We ran a learned potential, harmonic, at constant volume, on a structure that the potential relaxed and DFT didn't on K6Gd4O9 (space group P2/m) and found that its constant-volume heat capacity C_V at 298 K (MLIP, harmonic approximation) is 418 J/(mol K).
We ran a learned potential, harmonic, on a structure that the potential relaxed and DFT didn't on LiBF4 (space group Pmn21) and found that its upper edge divided by lower edge of the lowest-frequency gap in the phonon spectrum computed with a machine-learning force field (1 without a gap) is 1.23, its zero-point energy from a machine-learned potential is 84.0 meV per atom and its vibrational entropy at 298 K by a learned potential is 113.4 J/(mol K).
We ran DFT (PBEsol) on RhIrAl2 (space group P4/mmm) and found that its lowest ω_opt(Γ) (< 0 if imaginary) is 124.7 cm⁻¹, its directionally averaged linear coefficient of thermal expansion (CTE) at 300 K is 8.198 ppm/K, its mean Gruneisen parameter ⟨γ⟩ (300 K) is 2.018, its heat capacity at 300 K under constant pressure is 90.88 J/(mol K) and its 298.15 K entropy is 104.48 J/(mol K).
When Ti2NbCN2 (space group I4mm) is calculated with PET-OMAD-S (machine-learned potential), the lowest ω_opt(Γ) (< 0 if imaginary) is 178.2 cm⁻¹, the directionally averaged linear coefficient of thermal expansion (CTE) at 300 K is 5.997 ppm/K, the mean Gruneisen parameter ⟨γ⟩ (300 K) is 1.575, the heat capacity at 300 K under constant pressure is 110.82 J/(mol K) and the 298.15 K entropy is 97.44 J/(mol K).
We ran a learned potential, quasi-harmonic to first order, at constant pressure, on a structure that the potential relaxed and DFT didn't on Zr3Ti2Sn4 (space group P63/mcm) and found that its constant-pressure heat capacity at 300 K from a machine-learning potential is 216.0 J/(mol K).
In experiments on Cr (Im-3m), the linear thermal expansion coefficient is 6.2 10⁻⁶/K (298 K, wrought), the Grüneisen parameter is 1.5 (bcc), the heat capacity is 23.9 J/(mol K) (300 K) and the standard entropy is 23.8 J/(mol K) (bcc, 298 K). When Cr (space group Im-3m) is calculated with DFT (PBEsol), the directionally averaged linear coefficient of thermal expansion (CTE) at 300 K is 6.297 ppm/K, the mean Gruneisen parameter ⟨γ⟩ (300 K) is 1.613, the heat capacity at 300 K under constant pressure is 22.54 J/(mol K) and the 298.15 K entropy is 22.09 J/(mol K).
Measurements on Pt (Fm-3m) at ambient pressure find a Grüneisen parameter of 2.54 (derived from expansion, compressibility and heat capacity) and a standard entropy of 41.63 J/(mol K) (298.15 K). Measurements on Pt (fcc, Fm-3m) at ambient pressure find a linear thermal expansion coefficient of 9.1 10⁻⁶/K (293 to 373 K) and a heat capacity of 25.8 J/(mol K) (273 K). We ran DFT (PBEsol) on Pt (space group Fm-3m) (at 10 GPa) and found that its directionally averaged linear coefficient of thermal expansion (CTE) at 300 K is 6.776 ppm/K, its mean Gruneisen parameter ⟨γ⟩ (300 K) is 2.432, its heat capacity at 300 K under constant pressure is 25.49 J/(mol K) and its 298.15 K entropy is 38.88 J/(mol K).
When MoCu2Al4 (space group I4/mmm) is calculated with a learned potential, quasi-harmonic to first order, at constant pressure, on a structure that the potential relaxed and DFT didn't, the constant-pressure heat capacity at 300 K from a machine-learning potential is 159.6 J/(mol K).
We ran harmonic phonons (r2SCAN+U, with PBEsol+U's Born charges) on Li9Cr2F15 (space group Cm) and found that its ω_upper/ω_lower of the lowest-lying phonon gap (r2SCAN+U, 1 if none) is 1, its zero-point vibrational energy (ZPVE) calculated with r2SCAN+U is 61.6 meV per atom, its lattice vibrational entropy at 298 K from r²SCAN+U harmonic phonons is 484 J/(mol K) and its r2SCAN+U harmonic constant-volume heat capacity at 298 K is 517 J/(mol K).
We ran PBEsol, quasi-harmonic to first order, at constant pressure on TcSiP (space group C2/m) and found that its isobaric heat capacity C_p at 300 K (PBEsol) is 63.0 J/(mol K).
As measured, NaCl (Fm-3m) has a linear thermal expansion coefficient of 39.2 10⁻⁶/K (B1 rock salt, 300 K, earlier thermal expansion measurement), a Grüneisen parameter of 1.62 (adiabatic decompression), a heat capacity of 50.5 J/(mol K) (298 K) and a standard entropy of 17.33 cal/(mol K) (298 K). We ran DFT (PBEsol) on rocksalt NaCl and found that its directionally averaged linear coefficient of thermal expansion (CTE) at 300 K is 36.38 ppm/K, its mean Gruneisen parameter ⟨γ⟩ (300 K) is 1.604, its heat capacity at 300 K under constant pressure is 50.28 J/(mol K) and its 298.15 K entropy is 71.40 J/(mol K).
We ran DFT (PBEsol) on ordered Mg0.25Zn0.75O (space group Cm) and found that its directionally averaged linear coefficient of thermal expansion (CTE) at 300 K is 3.587 ppm/K, its mean Gruneisen parameter ⟨γ⟩ (300 K) is 0.544, its heat capacity at 300 K under constant pressure is 39.40 J/(mol K) and its 298.15 K entropy is 41.62 J/(mol K).
We ran PET-OMAD-S (machine-learned potential) on ordered Sn0.375Ge0.625 (space group P-43m) and found that its heat capacity at 300 K under constant pressure is 23.71 J/(mol K) and its 298.15 K entropy is 38.60 J/(mol K).
When HfC (Fm-3m) is measured, the linear thermal expansion coefficient is 6.6 10⁻⁶/K (fcc), the heat capacity is 37.4 J/(mol K) (B1) and the standard entropy is 9.85 cal/(mol K) (298 K). We ran DFT (PBEsol) on rocksalt HfC (space group Fm-3m) and found that its directionally averaged linear coefficient of thermal expansion (CTE) at 300 K is 5.324 ppm/K, its mean Gruneisen parameter ⟨γ⟩ (300 K) is 1.594, its heat capacity at 300 K under constant pressure is 37.90 J/(mol K) and its 298.15 K entropy is 38.80 J/(mol K).
We ran r2SCAN+rVV10, harmonic on Pd3W4Se4S10 (space group C2) and found that its band-edge frequency ratio f_upper/f_lower of the first phononic bandgap calculated with r2SCAN (1 if no gap exists) is 1.14, its DFT-r2SCAN zero point energy is 45.4 meV per atom and its DFT (r2SCAN) vibrational entropy at T = 298 K is 550 J/(mol K).
We ran PET-OMAD-S (machine-learned potential) on ScInN2 (space group R-3m) and found that its 298.15 K entropy is 80.24 J/(mol K).